## KBa2CuO2Cl3 in P4/mmm
DFT (r2SCAN) results
net spin moment: 0.00 μ_B/atom

## InZr2SbO8 in C2/m
DFT (r2SCAN) results
net spin moment: 0.00 μ_B/atom

## Ti-Rh-Ir compound Ti6RhIr in Pm-3
DFT-PBE results
net spin moment: 0.00 μ_B/atom

## iron gallium telluride Fe3GaTe2 in P63/mmc
DFT (r2SCAN) results
net spin moment: 1.22 μ_B/atom
observed: saturation moment per atom 0.8403 μB (single crystal, 3 K, vibrating sample magnetometry)

## NaAuCO3 in P63/mcm
DFT (r2SCAN) results
net spin moment: 0.00 μ_B/atom

## AgNiCo3O8 in C2/m
r2SCAN+U results
remark: the magnetic order is undecided
net spin moment: 0.00 μ_B/atom

## zirconium manganese tin phosphide ZrMn6Sn4P2 in P6/mmm
DFT (r2SCAN) results
net spin moment: 0.00 μ_B/atom

## Lu-Bi compound Lu5Bi3 in P63/mcm
DFT (r2SCAN) results
net spin moment: 0.12 μ_B/atom

## strontium scandium vanadium oxide Sr2ScVO6 in C2/m
DFT-PBEsol results
net spin moment: 0.00 μ_B/atom

## calcium nickel oxide CaNiO3 in P6322
r2SCAN+U results
net spin moment: 0.00 μ_B/atom

## MnCr2O4 in I41md, +3% biaxial strain in the (100) plane
HSEsol results
net spin moment: 0.00 μ_B/atom
observed: unstrained MnCr2O4 (spinel, Fd-3m): saturation moment per atom 0.171 μB

## tungsten chromium oxide WCr3O8 in Cmmm, under biaxial strain of -1.6% in the (001) plane
DFT-PBEsol results
net spin moment: 0.66 μ_B/atom

## mercury uranium oxide HgUO4 in R-3m
r2SCAN+rVV10 results
net spin moment: 0.00 μ_B/atom

## Mg6Al2O9 in P-31m
r2SCANh results
net spin moment: 0.00 μ_B/atom

## Y-Mg-Sn compound YMgSn in I4/mmm
DFT (r2SCAN) results
net spin moment: 0.00 μ_B/atom

## potassium vanadium tungsten chloride KVWCl6 in R3
r2SCAN+U+rVV10 results
net spin moment: 0.00 μ_B/atom

## indium chromium selenide InCrSe2 in P63/mmc
DFT (r2SCAN) results
remark: the magnetic order is undecided
net spin moment: 0.76 μ_B/atom

## iron titanium telluride FeTiTe2 in P-3m1
DFT (r2SCAN) results
net spin moment: 0.00 μ_B/atom

## AlTeI7 in P-1
r2SCAN+D4 results
net spin moment: 0.00 μ_B/atom

## rubidium lanthanum oxide Rb5LaO4 in Pmmn
DFT (r2SCAN) results
net spin moment: 0.00 μ_B/atom

## MnCrO2(OH)2 in Fdd2
r2SCAN+U results
net spin moment: 0.00 μ_B/atom

## Y2PS in R-3m
DFT (r2SCAN) results
net spin moment: 0.00 μ_B/atom

## Ge3Se2Br2 in Pc
r2SCAN+rVV10 results
net spin moment: 0.00 μ_B/atom

## potassium copper selenide KCuSe in P63/mmc
vdW-DF3-opt2 results
net spin moment: 0.00 μ_B/atom